| formula | space group | case | functional | result | experiment |
|---|---|---|---|---|---|
| LiYS2 | R-3m | - | PBEsol | directionally averaged linear coefficient of thermal expansion (CTE) at room temperature 20.86 10⁻⁶/K; thermodynamic Grüneisen parameter γth at room temperature 1.649; constant-pressure heat capacity at room temperature 94.52 J/(mol K); S at 298.15 K 113.64 J/(mol K) | - |
| NaCl-type calcium selenide (CaSe) | - | at a pressure of 4 GPa | PBEsol | directionally averaged linear coefficient of thermal expansion (CTE) at room temperature 10.92 10⁻⁶/K; thermodynamic Grüneisen parameter γth at room temperature 1.354; constant-pressure heat capacity at room temperature 47.64 J/(mol K); S at 298.15 K 65.32 J/(mol K) | CaSe (Fm-3m) at ambient pressure: heat capacity = 11.5 cal/(mol K) (298.15 K), standard entropy = 67 J/(mol K) (single crystal, 298 K) |
| CsK2La3S6 | C2/m | - | PBEsol | directionally averaged linear coefficient of thermal expansion (CTE) at room temperature 15.22 10⁻⁶/K; thermodynamic Grüneisen parameter γth at room temperature 1.365; constant-pressure heat capacity at room temperature 290.9 J/(mol K); S at 298.15 K 446.8 J/(mol K) | - |
| CaPbS2 | P4/mmm | - | PET-OMAD-S (machine-learned potential) | directionally averaged linear coefficient of thermal expansion (CTE) at room temperature 16.73 10⁻⁶/K; thermodynamic Grüneisen parameter γth at room temperature 1.750; constant-pressure heat capacity at room temperature 97.56 J/(mol K); S at 298.15 K 148.28 J/(mol K) | - |
| InB3P4 | P-43m | - | PBEsol | directionally averaged linear coefficient of thermal expansion (CTE) at room temperature 4.138 10⁻⁶/K; thermodynamic Grüneisen parameter γth at room temperature 0.752; constant-pressure heat capacity at room temperature 146.32 J/(mol K); S at 298.15 K 132.40 J/(mol K) | - |
| ScAlIn2 | P4/mmm | - | PBEsol | directionally averaged linear coefficient of thermal expansion (CTE) at room temperature 17.20 10⁻⁶/K; thermodynamic Grüneisen parameter γth at room temperature 1.907; constant-pressure heat capacity at room temperature 99.00 J/(mol K); S at 298.15 K 143.80 J/(mol K) | - |
| rock-salt barium selenide (BaSe) | - | - | PET-OMAD-S (machine-learned potential) | directionally averaged linear coefficient of thermal expansion (CTE) at room temperature 15.09 10⁻⁶/K; thermodynamic Grüneisen parameter γth at room temperature 1.521; constant-pressure heat capacity at room temperature 50.02 J/(mol K); S at 298.15 K 93.46 J/(mol K) | standard entropy = 89.6 J/(mol K) (298 K) |
| CdInGaTe4 | I-4 | - | PBEsol | directionally averaged linear coefficient of thermal expansion (CTE) at room temperature 9.610 10⁻⁶/K; thermodynamic Grüneisen parameter γth at room temperature 0.686; constant-pressure heat capacity at room temperature 170.59 J/(mol K); S at 298.15 K 318.29 J/(mol K) | - |
| CsCl-type IrAl | - | - | PET-OMAD-S (machine-learned potential) | directionally averaged linear coefficient of thermal expansion (CTE) at room temperature 8.412 10⁻⁶/K; thermodynamic Grüneisen parameter γth at room temperature 2.066; constant-pressure heat capacity at room temperature 45.30 J/(mol K); S at 298.15 K 55.18 J/(mol K) | - |
| Sc4Ag3Rh | Im-3m | - | PET-OMAD-S (machine-learned potential) | directionally averaged linear coefficient of thermal expansion (CTE) at room temperature 15.55 10⁻⁶/K; thermodynamic Grüneisen parameter γth at room temperature 2.144; constant-pressure heat capacity at room temperature 196.96 J/(mol K); S at 298.15 K 313.04 J/(mol K) | - |
| rock-salt barium telluride (BaTe) | Fm-3m | - | LDA | directionally averaged linear coefficient of thermal expansion (CTE) at room temperature 13.48 10⁻⁶/K; thermodynamic Grüneisen parameter γth at room temperature 1.431; constant-pressure heat capacity at room temperature 50.02 J/(mol K); S at 298.15 K 98.26 J/(mol K) | standard entropy = 99.6 J/(mol K) (298 K) |
| CdS (cadmium sulphide) | Cmc21 | - | PBEsol | directionally averaged linear coefficient of thermal expansion (CTE) at room temperature 2.974 10⁻⁶/K; thermodynamic Grüneisen parameter γth at room temperature 0.355; constant-pressure heat capacity at room temperature 46.32 J/(mol K); S at 298.15 K 73.04 J/(mol K) | CdS (P63mc): linear thermal expansion coefficient = 4.2 10⁻⁶/K (300 to 343 K), heat capacity = 48.68 J/(mol K) (298.15 K), standard entropy = 17 cal/(mol K) (298.16 K); CdS (wurtzite, P63mc): Grüneisen parameter = -0.8 (low-temperature limit, from thermal expansion) |
| Sr2ZnN2 | I4/mmm | - | PBEsol | directionally averaged linear coefficient of thermal expansion (CTE) at room temperature 11.19 10⁻⁶/K; thermodynamic Grüneisen parameter γth at room temperature 1.242; constant-pressure heat capacity at room temperature 109.45 J/(mol K); S at 298.15 K 141.70 J/(mol K) | - |
| Mg2SiGeO6 | R3 | - | PET-OMAD-S (machine-learned potential) | directionally averaged linear coefficient of thermal expansion (CTE) at room temperature 7.124 10⁻⁶/K; linear thermal expansion coefficient perpendicular to the c axis at room temperature 6.977 10⁻⁶/K; linear thermal expansivity along c at room temperature 7.419 10⁻⁶/K; thermodynamic Grüneisen parameter γth at room temperature 1.274; constant-pressure heat capacity at room temperature 172.0 J/(mol K); S at 298.15 K 127.6 J/(mol K) | - |
| Ru | Fm-3m | - | PET-OMAD-S (machine-learned potential) | directionally averaged linear coefficient of thermal expansion (CTE) at room temperature 7.358 10⁻⁶/K; thermodynamic Grüneisen parameter γth at room temperature 2.472; constant-pressure heat capacity at room temperature 23.89 J/(mol K); S at 298.15 K 30.31 J/(mol K) | Ru (P63/mmc): linear thermal expansion coefficient = 6.4 10⁻⁶/K (polycrystal, 298 K, CRC Handbook value), heat capacity = 24.1 J/(mol K) (298.15 K, evaluated compilation); Ru (close-packed hexagonal, P63/mmc): standard entropy = 6.82 cal/(mol K) |
| Pb4TeSe3 | Pm-3m | - | LDA | directionally averaged linear coefficient of thermal expansion (CTE) at room temperature 19.07 10⁻⁶/K; thermodynamic Grüneisen parameter γth at room temperature 2.367; constant-pressure heat capacity at room temperature 204.48 J/(mol K); S at 298.15 K 408.48 J/(mol K) | - |
| KI (potassium iodide) | Fm-3m | - | PBEsol | directionally averaged linear coefficient of thermal expansion (CTE) at room temperature 40.78 10⁻⁶/K; thermodynamic Grüneisen parameter γth at room temperature 1.575; constant-pressure heat capacity at room temperature 52.12 J/(mol K); S at 298.15 K 106.78 J/(mol K) | linear thermal expansion coefficient = 42.6 10⁻⁶/K (313 K), Grüneisen parameter = 1.63 (298 K, thermal expansion), heat capacity = 52.93 J/(mol K) (298 K), standard entropy = 106.32 J/(mol K) (298.15 K) |
| zinc-blende boron phosphide (BP) | F-43m | - | PBEsol | directionally averaged linear coefficient of thermal expansion (CTE) at room temperature 2.888 10⁻⁶/K; thermodynamic Grüneisen parameter γth at room temperature 0.697; constant-pressure heat capacity at room temperature 29.38 J/(mol K); S at 298.15 K 19.808 J/(mol K) | linear thermal expansion coefficient = 3.2 10⁻⁶/K (zinc blende, 300 K, single-crystal XRD plus neutron powder diffraction), heat capacity = 29.6 J/(mol K) (cubic), standard entropy = 27 J/(mol K) |
| periclase (magnesia) (MgO) | - | at a pressure of 3 GPa | PBE | directionally averaged linear coefficient of thermal expansion (CTE) at room temperature 10.34 10⁻⁶/K; thermodynamic Grüneisen parameter γth at room temperature 1.563; constant-pressure heat capacity at room temperature 37.62 J/(mol K); S at 298.15 K 27.42 J/(mol K) | MgO (Fm-3m) at ambient pressure: Grüneisen parameter = 1.54 (300 K, from measured expansion), heat capacity = 37.4 J/(mol K) (300 K, handbook value), standard entropy = 6.4 cal/(mol K) (298 K, low-temperature heat capacity); MgO (periclase, Fm-3m) at ambient pressure: linear thermal expansion coefficient = 13 10⁻⁶/K |
| ZnHgS2 | P-4m2 | - | PBEsol | directionally averaged linear coefficient of thermal expansion (CTE) at room temperature 5.472 10⁻⁶/K; thermodynamic Grüneisen parameter γth at room temperature 0.656; constant-pressure heat capacity at room temperature 92.36 J/(mol K); S at 298.15 K 145.24 J/(mol K) | - |
| zircon-type yttrium orthovanadate (YVO4) | - | - | PET-OMAD-S (machine-learned potential) | directionally averaged linear coefficient of thermal expansion (CTE) at room temperature 4.016 10⁻⁶/K; thermodynamic Grüneisen parameter γth at room temperature 0.671; constant-pressure heat capacity at room temperature 112.20 J/(mol K); S at 298.15 K 116.22 J/(mol K) | linear thermal expansion coefficient = 7.3 10⁻⁶/K, heat capacity = 104 J/(mol K) (single crystal, 300 K) |
| Zr2TiB6 | R-3m | - | PET-OMAD-S (machine-learned potential) | directionally averaged linear coefficient of thermal expansion (CTE) at room temperature 6.129 10⁻⁶/K; thermodynamic Grüneisen parameter γth at room temperature 1.503; constant-pressure heat capacity at room temperature 144.90 J/(mol K); S at 298.15 K 104.13 J/(mol K) | - |
| rock-salt tin(II) telluride (SnTe) | Fm-3m | - | PET-OMAD-S (machine-learned potential) | directionally averaged linear coefficient of thermal expansion (CTE) at room temperature 16.92 10⁻⁶/K; thermodynamic Grüneisen parameter γth at room temperature 1.671; constant-pressure heat capacity at room temperature 50.46 J/(mol K); S at 298.15 K 100.40 J/(mol K) | linear thermal expansion coefficient = 21.3 10⁻⁶/K (298 K), heat capacity = 12.422 cal/(mol K) (298 K), standard entropy = 98.7 J/(mol K) (298 K) |
| CoAl (cobalt aluminide) | R-3m | - | PBEsol | directionally averaged linear coefficient of thermal expansion (CTE) at room temperature 9.187 10⁻⁶/K; thermodynamic Grüneisen parameter γth at room temperature 1.676; constant-pressure heat capacity at room temperature 43.92 J/(mol K); S at 298.15 K 42.66 J/(mol K) | CoAl (cubic, Pm-3m): standard entropy = 54.4 J/(mol K) (298 K) |
| Ta3Nb | Fm-3m | - | PET-OMAD-S (machine-learned potential) | directionally averaged linear coefficient of thermal expansion (CTE) at room temperature 8.048 10⁻⁶/K; thermodynamic Grüneisen parameter γth at room temperature 1.784; constant-pressure heat capacity at room temperature 98.24 J/(mol K); S at 298.15 K 168.08 J/(mol K) | - |
| Ba2TeSe | P4/mmm | - | PBEsol | directionally averaged linear coefficient of thermal expansion (CTE) at room temperature 15.61 10⁻⁶/K; thermodynamic Grüneisen parameter γth at room temperature 1.573; constant-pressure heat capacity at room temperature 100.40 J/(mol K); S at 298.15 K 194.68 J/(mol K) | - |
| rock-salt hafnium monocarbide (HfC) | Fm-3m | - | PBEsol | directionally averaged linear coefficient of thermal expansion (CTE) at room temperature 5.339 10⁻⁶/K; thermodynamic Grüneisen parameter γth at room temperature 1.601; constant-pressure heat capacity at room temperature 37.90 J/(mol K); S at 298.15 K 38.80 J/(mol K) | linear thermal expansion coefficient = 6.3 10⁻⁶/K (polycrystal, 298 to 1273 K), heat capacity = 34.43 J/(mol K) (298 K), standard entropy = 39.5 J/(mol K) (cubic, 298 K) |
| L10 PdAu | P4/mmm | - | PET-OMAD-S (machine-learned potential) | directionally averaged linear coefficient of thermal expansion (CTE) at room temperature 12.48 10⁻⁶/K; thermodynamic Grüneisen parameter γth at room temperature 2.580; constant-pressure heat capacity at room temperature 49.70 J/(mol K); S at 298.15 K 79.88 J/(mol K) | - |
| NaCl-type cesium fluoride (CsF) | - | - | PBEsol | directionally averaged linear coefficient of thermal expansion (CTE) at room temperature 35.15 10⁻⁶/K; thermodynamic Grüneisen parameter γth at room temperature 1.790; constant-pressure heat capacity at room temperature 51.36 J/(mol K); S at 298.15 K 92.56 J/(mol K) | linear thermal expansion coefficient = 31.7 10⁻⁶/K, Grüneisen parameter = 1.49 (298.15 K, thermodynamic), heat capacity = 52 J/(mol K) (B1, 298.15 K), standard entropy = 92.8 J/(mol K) (298.15 K, evaluated compilation) |
| antifluorite sodium sulphide (Na2S) | Fm-3m | - | PBE | directionally averaged linear coefficient of thermal expansion (CTE) at room temperature 26.34 10⁻⁶/K; thermodynamic Grüneisen parameter γth at room temperature 1.346; constant-pressure heat capacity at room temperature 72.96 J/(mol K); S at 298.15 K 97.29 J/(mol K) | heat capacity = 79.45 J/(mol K) (298 K), standard entropy = 96.2 J/(mol K) (298.15 K) |
| diamond-cubic germanium (Ge) | - | - | PET-OMAD-S (machine-learned potential) | directionally averaged linear coefficient of thermal expansion (CTE) at room temperature 5.425 10⁻⁶/K; thermodynamic Grüneisen parameter γth at room temperature 0.611; constant-pressure heat capacity at room temperature 23.24 J/(mol K); S at 298.15 K 32.95 J/(mol K) | linear thermal expansion coefficient = 5.75 10⁻⁶/K (273 to 373 K), Grüneisen parameter = 0.8 (thermal Grüneisen parameter), heat capacity = 22.5 J/(mol K) (diamond, 273 to 373 K), standard entropy = 31.09 J/(mol K) (298.15 K, evaluated compilation) |
| Pd | Fm-3m | at 6 GPa | PET-OMAD-S (machine-learned potential) | directionally averaged linear coefficient of thermal expansion (CTE) at room temperature 9.100 10⁻⁶/K; thermodynamic Grüneisen parameter γth at room temperature 2.188; constant-pressure heat capacity at room temperature 24.08 J/(mol K); S at 298.15 K 33.76 J/(mol K) | Pd (Fm-3m) at ambient pressure: linear thermal expansion coefficient = 11.8 10⁻⁶/K (298 K, CRC Handbook value), Grüneisen parameter = 2.3 (298 K), heat capacity = 26.3 J/(mol K) (273 to 373 K, mean over range), standard entropy = 37.6 J/(mol K) (298 K) |